Computed values

BiCrWO6 in P4_2nm, No. 102 / r2SCAN+U / in-plane (ab) electron effective mass: 3.5 mₑ / electron effective mass along the c axis: 15 mₑ
TiSi2O6 in C2, No. 5 / MACE-MPA-0 (machine-learned potential) / average volume per atom: 15.2 Å3/atom
Ni2W(CN)8 in I4/mcm, No. 140 / DFT-r2SCAN / EFG Vzz (C): -5.04 ×10²¹ V/m² / C-site field-gradient asymmetry parameter: 0.12 / EFG Vzz (N): -3.27 ×10²¹ V/m² / N-site field-gradient asymmetry parameter: 0.48 / unsigned quadrupole coupling constant (QCC) of N: 1.62 MHz / N NQR frequency ν_NQR (highest line): 1.41 MHz
BaYCuS3 in P21/m / DFT-r2SCAN / ΔE(VB1–VB2): 0.11 eV
C2H8Li2N10O3 in P-1 / r2SCAN+rVV10 / average volume per atom: 9.0 Å3/atom; vs experimental value: volume = 9.37 Å³/atom (100 K, diffraction)
SrLaPt4 in F-43m, No. 216 / DFT-r2SCAN / ε1 at 633 nm: -7.2 / imaginary part of the relative permittivity at 633 nm: 24
V3Mo4 in R-3, No. 148 / DFT-r2SCAN / number of electrons in occupied 3d states per V atom: 3.9 / DOS-weighted average of E − EF over occupied V 3d states: -1.65 eV / number of electrons in occupied 4d states per Mo atom: 5.3 / DOS-weighted average of E − EF over occupied Mo 4d states: -2.31 eV
ZrCoGa in P-62m, (11-20) surface, ending in half a plane of Ga over 2 Ga and, on the other side, ending in half a plane of Ga over 2 Zr / DFT-r2SCAN / surface energy γ̄ (mean of top and bottom surfaces): 2.11 J m-2 / average isotropic surface stress (positive = tensile): 1.4 N/m
W5IrC4 in P-6m2, No. 187 / DFT-r2SCAN / shear modulus G: 256 GPa / Young's modulus of elasticity: 628 GPa
rhombohedral perovskite LaAlO3, Mg incorporated on the La sublattice (Mg(La)) / r2SCAN with HSE06 band edges / unpaired electron count at charge +1: 0.00 / unpaired electron count at charge 0: 1 / unpaired electron count at charge -1: 0.00
Ag4TeO5 in I4/m, No. 87 / AFQMC on cohesion (with the RPA's size correction) / AFQMC cohesive energy: 3.23 eV per atom / ratio of the correlation contribution to the total cohesive energy: 65 %
VRh2Pt8 in C2/m, No. 12 / DFT-r2SCAN / EFG Vzz (Rh): 1.45 ×10²¹ V/m²
La2Pd4Al3Si in P-4m2, No. 115 / DFT-PBEsol / softest optical mode frequency at q = 0 (negative if unstable): 64.51 1/cm
Sc4ZrSb5 in Immm, No. 71 / r2SCAN+rVV10 / average interband contribution to Im(ε) in the 800–2500 nm range: 14
Y2Ru2Ge2C in C2/m / DFT-r2SCAN / optical reflectivity R at 450 nm: 43 % / optical reflectivity R at 550 nm: 45 % / optical reflectivity R at 633 nm: 45 % / optical reflectivity R at 650 nm: 45 %
Gd2Cl5 in P2_1/m, No. 11 / r2SCAN+rVV10 / magnetic moment per atom: 2.14 Bohr magnetons per atom